Iridium's atomic electron affinity is 1.56 eV. Iron's atomic electron affinity is 0.15 eV. The element iodine has an atomic electron affinity of 3.06 eV. The atomic electron affinity of the rhenium atom is 0.060 eV. The measured atomic electron affinity of chromium is 0.68 eV. The atomic electron affinity of hydrogen is 0.75 eV.